{"formula": "Y2HfO5", "sg": "P21/c", "xc": "DFT (r2SCAN)", "electrons per atom (filled shells, Y 4d)": 1.2, "band centre from the valence band top (filled shells, Y 4d) [eV]": -2.36, "electrons per atom (filled shells, Hf 5d)": 1.8, "band centre from the valence band top (filled shells, Hf 5d) [eV]": -3.07, "electrons per atom (filled shells, O 2p)": 4.9, "band centre from the valence band top (filled shells, O 2p) [eV]": -1.87}
{"formula": "orthorhombic KGaH2", "sg": "Cmcm, No. 63", "xc": "DFT (r2SCAN)", "bulk modulus [GPa]": 22}
{"formula": "TlPt2S3", "sg": "P-3m1", "xc": "DFT (r2SCAN)", "energy of formation [eV per atom]": -0.55}
{"formula": "VFeRu", "sg": "P-3m1", "xc": "DFT (r2SCAN)", "mean interband ε2 from 800 to 2500 nm": 50}
{"formula": "rhombohedral Zr4BN3", "sg": "R-3m, No. 166", "case": "spin-orbit: if heavy", "xc": "DFT (r2SCAN)", "logarithmic mean energy of the phonons that couple in r2SCAN, with any correction for spin-orbit coupling [meV]": 27.7, "London penetration depth without defects in r2SCAN, with any correction for spin-orbit coupling [nm]": 53, "coherence length without defects in r2SCAN, with any correction for spin-orbit coupling [nm]": 49, "spread of the superconducting gap over the Fermi surface in r2SCAN, with any correction for spin-orbit coupling [%]": 77, "product of λ and the phonons' mean square energy in r2SCAN, with any correction for spin-orbit coupling [meV²]": 1039}
{"formula": "orthorhombic GaGeTe3", "sg": "Cmc21, No. 36", "xc": "r²SCAN+rVV10", "interband ε2 (0.5 eV)": 13, "interband ε2 (0.75 eV)": 11, "interband ε2 (1 eV)": 11, "interband ε2 (1.25 eV)": 9.8, "interband ε2 (1.5 eV)": 6.4, "interband ε2 (2 eV)": 8.2}
{"formula": "orthorhombic AgCrTaS4", "sg": "Imma, No. 74", "xc": "DFT (r2SCAN)", "log moment slope with log volume": 1.39, "hydrostatic bulk modulus [GPa]": 82.6}
{"formula": "trigonal NaInNpCl6", "sg": "P-31c, No. 163", "xc": "r²SCAN+rVV10", "electron density of states mass [m_e]": 16, "effective density of conduction states at 300 K [per cm³]": 1.6e+21, "distance to the next conduction band of its spin [eV]": 0.00, "distance to the conduction bottom of the other spin [eV]": 0.53, "hole mass [m_e]": 1.4, "hole density of states mass [m_e]": 0.82}
{"formula": "monoclinic MgPb4Te2S2Se", "sg": "C2/m, No. 12", "xc": "DFT (r2SCAN)", "mean electron mass [electron masses]": 0.22}
{"formula": "MgZnO2", "sg": "P4/nmm", "case": "+3% uniaxial strain along [100], other dimensions held", "xc": "PET-OMAD-S (machine-learned potential)", "energy relative to the unstrained cell [meV/atom]": 7.648, "uniaxial stress, positive in tension [GPa]": 8.079}
{"formula": "monoclinic La2Si2O7", "sg": "C2/m, No. 12", "case": "arsenic atom occupying a silicon lattice site", "xc": "r²SCAN with HSE06 band edges", "transition level above valence band (+1/-1) [eV]": 3.44, "transition level below conduction band (+1/-1) [eV]": 2.78, "transition level above valence band (-1/-3) [eV]": 5.32, "transition level below conduction band (-1/-3) [eV]": 0.91}
{"formula": "Sr2FeRh2", "sg": "C2/c", "xc": "DFT (r2SCAN)", "energy of formation [eV per atom]": -0.16}
{"formula": "orthorhombic Fe3Co2Rh3", "sg": "Cmmm, No. 65", "xc": "DFT (r2SCAN)", "shear modulus [GPa]": 65, "Young's modulus [GPa]": 177}
{"formula": "rhombohedral Nb2InC", "sg": "R-3m, No. 166", "xc": "DFT (r2SCAN)", "interband ε2 (3 eV)": 19, "interband ε2 (5 eV)": 12}
{"formula": "La2GaAl", "sg": "P4/mmm", "xc": "DFT (r2SCAN)", "wavelength (dip in reflectance) [nm]": 600, "reflectance (dip in reflectance) [%]": 56}
{"formula": "monoclinic TiNbWN3", "sg": "Cm, No. 8", "xc": "DFT-LDA", "remark": "doubtful: it includes the strain energy of another functional's geometry", "energy of formation [eV per atom]": -1.72}
{"formula": "monoclinic Ga2SSeTe", "sg": "Cm, No. 8", "case": "(010) face, 7.8 Å film", "xc": "HISS", "surface ionization energy [eV]": 6.52}
{"formula": "tetragonal Na2Ba3H4SBr2", "sg": "I4/mmm, No. 139", "xc": "HSEsol", "volume [Å³ per atom]": 22.9}
{"formula": "a-Sn0.75W0.13In0.12O2.07", "xc": "DFT (r2SCAN)", "remark": "a learned potential made the glass", "static dielectric constant": 14.708}
{"formula": "monoclinic Sr4LaCo5O15", "sg": "C2, No. 5", "xc": "r²SCAN+U", "mean Bader basin volume (Sr) [Å³]": 15.3, "mean Bader basin volume (La) [Å³]": 16.8, "mean Bader basin volume (Co) [Å³]": 6.9, "mean Bader basin volume (O) [Å³]": 11.6}
{"formula": "orthorhombic Li4ZrF8", "sg": "Pnma, No. 62", "xc": "DFT (r2SCAN)", "volume [Å³ per atom]": 9.8, "experimental value": "volume = 10.03 Å³/atom (293 K, diffraction)"}
{"formula": "Ba2Bi2O2S3", "sg": "C2/m", "xc": "r²SCAN with spin–orbit coupling", "undoped conductivity over relaxation time (best conducting, 900 K) [×10¹⁸ per Ω m s]": 0.0023, "undoped conductivity over relaxation time (second, 900 K) [×10¹⁸ per Ω m s]": 0.00085, "undoped conductivity over relaxation time (third, 900 K) [×10¹⁸ per Ω m s]": 0.00023}
{"formula": "KCl(100) [Fm-3m]/AgCl(100) [Fm-3m]", "xc": "r²SCAN+rVV10", "work of separation [J/m²]": 0.345, "shortest distance across [Å]": 2.81, "interface dipole [eV]": -1.13}
{"formula": "monoclinic Ag2Al2SeS3", "sg": "C2, No. 5", "xc": "rMS-RPBEl", "volume [Å³ per atom]": 22.5}
{"formula": "full-Heusler TaFe2Ga", "xc": "DFT (r2SCAN)", "volume [Å³ per atom]": 12.6}
{"formula": "L12 VPd3", "xc": "r²SCAN+rVV10", "net moment [μB per atom]": 0.34}
{"formula": "Cd4OS3", "sg": "Pmn21", "xc": "DFT (r2SCAN)", "powder d [pm/V]": 0.44, "largest d with pump and harmonic polarised alike [pm/V]": 0.99, "Miller ratio [pm/V]": 0.005}
{"formula": "hexagonal ZrV6P4", "sg": "P-6m2, No. 187", "xc": "DFT (r2SCAN)", "mean interband ε2 from 800 to 2500 nm": 45}
{"formula": "orthorhombic Rb2LiBi", "sg": "Cmcm, No. 63", "xc": "HISS", "volume [Å³ per atom]": 41.5}
{"formula": "triclinic Gd4Hf3O12", "sg": "P-1, No. 2", "xc": "DFT (r2SCAN)", "electron mass (at 5° from the normal to the ac plane) [m_e]": 2.6, "electron mass (at 28° from a) [m_e]": 4.0, "electron mass (at 31° from the normal to the ab plane) [m_e]": 6.1}
{"formula": "tetragonal BeZnSi2As4", "sg": "I-4, No. 82", "xc": "DFT (r2SCAN)", "mean Bader basin volume (Be) [Å³]": 2.7, "mean Bader basin volume (Zn) [Å³]": 15.2, "mean Bader basin volume (Si) [Å³]": 13.4, "mean Bader basin volume (As) [Å³]": 29.1}
{"formula": "orthorhombic VMnCoPd", "sg": "Pmmm, No. 47", "case": "on the lattice of VMnCoNi", "xc": "DFT-LDA", "density of states within about 0.2 eV of the Fermi level [states/eV per atom]": 0.668, "mean Fermi velocity [10⁵ m/s]": 3.892, "spin polarisation near the Fermi level [%]": 1.55, "largest spin moment on one atom [μB]": 1.169, "magnetocrystalline anisotropy (positive for an easy axis) [meV/atom]": -0.017, "magnetocrystalline anisotropy per volume (positive for an easy axis) [MJ/m³]": -0.261}